{"compound": "triclinic copper titanium sulfide (Cu₂Ti₅S₁₀)", "space_group": "No. 2", "method": "hybrid DFT (HSE06)", "theoretical band gap [eV]": 0.00}
{"compound": "monoclinic yttrium silver fluoride (YAg₂F₆)", "space_group": "No. 12", "method": "hybrid DFT (HSE06)", "theoretical band gap [eV]": 0.86}
{"compound": "AgScSnS3", "space_group": "Pnma", "method": "DFT (r2SCAN)", "theoretical band gap [eV]": 1.56}
{"compound": "monoclinic thallium indium vanadium fluoride (Tl₃InV₂F₉)", "space_group": "No. 12", "method": "hybrid DFT (HSE06)", "theoretical band gap [eV]": 0.00}
{"compound": "monoclinic scandium indium telluride (ScInTe₃)", "space_group": "No. 12", "method": "r2SCAN+rVV10", "theoretical band gap [eV]": 0.51}
{"compound": "NbMnRuIr", "space_group": "F-43m", "method": "hybrid DFT (HSE06)", "theoretical band gap [eV]": 0.00}
{"compound": "trigonal cobalt niobium telluride (CoNbTe₂)", "space_group": "No. 156", "method": "r2SCAN+rVV10", "theoretical band gap [eV]": 0.55}
{"compound": "orthorhombic BaSrCu₃AmO₇", "space_group": "No. 25", "method": "DFT (r2SCAN)", "theoretical band gap [eV]": 0.00}
{"compound": "chalcopyrite MgGeP₂", "method": "MS-B86bl", "theoretical band gap [eV]": 1.82, "experiment": "MgGeP2 (sphalerite, F-43m): band gap = 2.0 eV"}
{"compound": "monoclinic GeSbTe₃", "space_group": "No. 11", "system": "pressure: 2 GPa", "method": "LAK", "theoretical band gap [eV]": 0.00}
{"compound": "hexagonal niobium ruthenium germanide (NbRuGe)", "space_group": "No. 187", "method": "hybrid DFT (HSE06)", "theoretical band gap [eV]": 0.00}
{"compound": "half-Heusler TiNiSn", "method": "DFT (LDA)", "theoretical band gap [eV]": 0.48}
{"compound": "tetragonal manganese gallium sulfide (MnGa₂S₄)", "space_group": "No. 82", "system": "ε_biax = -1.5% in the (001) plane", "method": "DFT (PBEsol)", "theoretical band gap [eV]": 0.84, "experiment": "unstrained MnGa2S4 (I-4): band gap = 3.47 eV (single crystal, in the basal plane, spectroscopic ellipsometry)"}
{"compound": "trigonal Ga₂AlAsSb₂", "space_group": "No. 156", "system": "lattice fixed to that of Ga₂AlPSb₂", "method": "optB88-vdW", "theoretical band gap [eV]": 0.00}
{"compound": "CaSn2O5", "space_group": "Cmcm", "method": "hybrid DFT (HSE06)", "theoretical band gap [eV]": 3.23}
{"compound": "cubic quadruple perovskite CaMn₇O₁₂", "method": "hybrid DFT (HSE06)", "theoretical band gap [eV]": 0.00}